Calculated properties

According to r²SCAN, La2Pd6AuB in C2/m has a V/N of 19.0 Å³/atom.
At the r2SCAN with HSE06 band edges level, the V_Ca defect in Sr2CaO3 in P-3m1 shows an emission FWHM at 300 K for electron capture in charge state -1 of 0.57 eV.
At the r²SCAN level, LiEuLuS3 in C2/m shows a Eu 5d contribution to N(E_F) in states per eV per Eu atom of 0.019, a Eu 4f contribution to N(E_F) in states per eV per Eu atom of 1.29, a Lu 5d contribution to N(E_F) in states per eV per Lu atom of 0.018, a Lu 4f contribution to N(E_F) in states per eV per Lu atom of 0.00 and a S 3p contribution to N(E_F) in states per eV per S atom of 0.009.
At the r2SCAN+rVV10 level, ordered In0.5Al0.5Te in I-42d shows an effective hole mass parallel to the ab plane of 0.57 m_0 and an effective mass of holes in the c direction of 0.60 m_0.
At the HSE06 level, ordered In0.25Ga0.75N in Pmm2 shows a computed E_g (direct) of 2.060 eV. Measurements on In0.25Ga0.75N (alloy, P63mc) find a band gap of 2.55 eV (film, 105 nm, 295 K, optical transmission).
According to r²SCAN, Ta2Pd8Ga in Immm has a Drude plasma frequency of 3.14 eV, a root-mean-square Fermi velocity of 4.24 ×10⁵ m/s, a resistivity–mean free path product (ρλ) of 23.2 ×10⁻¹⁶ Ω m², a minimum plasma energy ħω_p of 1.85 eV, an ω_p,max of 3.62 eV and a ρλ product along the best axis of 17.1 ×10⁻¹⁶ Ω m².
According to PBEsol, BeCdSe2 in Cm (-1.5% biaxial strain in the (010) plane) has an E_strained − E_unstrained of 3.791 meV/atom and a direction-averaged in-plane stress σ_ip (positive for tension) of -1.861 GPa.
At the r2SCAN + spin-orbit coupling level, electrons in Hg3SeS2 in Cc (remark: The undoped crystal's own electrons and holes change the coefficient by 10 μV/K or more up to 10¹⁸ per cm³ at 300 K, up to 10¹⁹ at 600 K and up to 10¹⁹ at 900 K, and the second set's often at heavier doping and lower temperature too. Those values hang on the overlap, and on giving electrons and holes the same relaxation time. r2SCAN can close a real gap) shows a largest ratio of power factor to scattering time at 300 K of 0.69 ×10¹⁰ W/(m K² s), a largest ratio of power factor to scattering time at 600 K of 2.3 ×10¹⁰ W/(m K² s) and a largest ratio of power factor to scattering time at 900 K of 4.7 ×10¹⁰ W/(m K² s).
According to r²SCAN, Rh10SnPb in C2/m has a ΔE_f of -0.05 eV per atom.
At the HSE06 level, LiLu(CN2)2 in Pbcn shows a computed min. direct gap of 4.95 eV and a computed fundamental gap including spin–orbit effects of 4.89 eV.
At the DD-RSH-CAM level, C5N6 in P3221 shows a computed electronic band gap of 5.23 eV.
At the r²SCAN level, MoNi3 in Pmmn shows a Mo 4d contribution to N(E_F) in states per eV per Mo atom of 1.05 and a Ni 3d contribution to N(E_F) in states per eV per Ni atom of 0.56.
According to MGGAC, a (010) slab of SrMg5In6 (about 7 Å thick ({110} on the underlying tetragonal axes), with Al for the outermost In) has a workfunction of 3.78 eV.
At the r²SCAN level, A15 V3Sb(100) in Pm-3n (terminated by a half layer of V over V2Sb) shows a direction-averaged surface stress (tensile positive) of 2.5 N/m.
According to B1WC, ordered GaAs0.5Sb0.5 in P-4m2 (+0.75% biaxial strain in the (001) plane) has a computed E_g (direct) of 0.697 eV. When unstrained GaAs0.5Sb0.5 (alloy, F-43m) is measured, the band gap is 0.81 eV.
At the Boltzmann equation in r2SCAN+U level, Li3Cr2VO6 in C2/m (temperature: 300) shows a mean phonon Γ/ω at 300 K (r2SCAN+U BTE) of 2.39 % and a wave-like tunneling fraction of the lattice thermal conductivity at 300 K from the Boltzmann transport equation with r2SCAN+U of 7.72 %.